Calculated properties

Li2CaS2 (space group P-3m1) by r2SCAN+rVV10, averaged at 300 K -> avg. mh* 1.04 m_e
ScYAlN3 (space group P3m1) by DFT (LDA) -> lowest q = 0 optical phonon frequency ν_opt (minus sign if imaginary) 151.0 cm⁻¹
GaSbO4 (space group P21212) by a calculation of effective masses (r2SCAN on HSE06's structure, without spin-orbit coupling) -> avg. mh* 7.02 m_e, electron DOS mass 0.25 m_e, lightest principal electron mass 0.24 m_e, m*e along the heaviest axis 0.26 m_e, energy of the next band above the CBM at the same k-point, relative to the CBM 4.36 eV, hole density-of-states effective mass 9.90 m_e
AgScP2S6 (space group P-31c) by HSE06+D3 -> atomic volume 20.2 Å³ per atom; vs measured: volume 21.28 Å³/atom (diffraction)
Tl2Pt3S4 (space group P2/m) by r2SCAN+rVV10 -> bulk elastic modulus 66 GPa
SrGaSn (space group P3m1) by DFT-r2SCAN -> mass density 5.30 g/cm3, decomposition energy (negative if stable) 32 meV/atom, energy of cohesion 3.23 eV per atom, density of states at the Fermi level 0.37 per eV per atom
LiCeCo2P2 (space group P-3m1) by DFT-r2SCAN (remark: the magnetic order is undecided) -> largest local moment 0.53 Bohr magnetons, spontaneous magnetization 0.00 T, magnitude of the spin polarisation of the Fermi-level density of states 0.0 %, energetic preference for ferromagnetism over the lowest-lying alternative ordering -3 meV per magnetic atom
ordered Nb0.5Ta0.5 (space group Pm-3m), on the lattice of NbW by DFT (LDA) -> D(E) averaged from about 0.2 eV below to about 0.2 eV above EF 1.320 states/eV per atom, average electron speed at the Fermi level 5.890 10⁵ m/s, unscreened plasma energy averaged over polarisation directions 10.06 eV, orientation-averaged ρλ product 3.674 10⁻¹⁶ Ω m²
ZnSiN2 (space group R3m), -1.5% biaxial strain in the (0001) plane by r2SCAN+D4 -> hole effective mass (harmonic mean over directions) 0.718 m_e, strain-induced change in total energy 6.861 meV/atom, average in-plane stress (tensile positive) -6.933 GPa
Ni2MnS2 (space group P-3m1) by r2SCAN+rVV10 -> formation energy -0.50 eV per atom
MgTi6Al (space group P-6m2) by DFT-r2SCAN -> largest local moment 0.58 Bohr magnetons, spontaneous magnetization 0.01 T, magnitude of the spin polarisation of the Fermi-level density of states 1 %
SrBr2 (space group Fm-3m), on the lattice of SrCl2 by RPBE -> theoretical bandgap energy 4.96 eV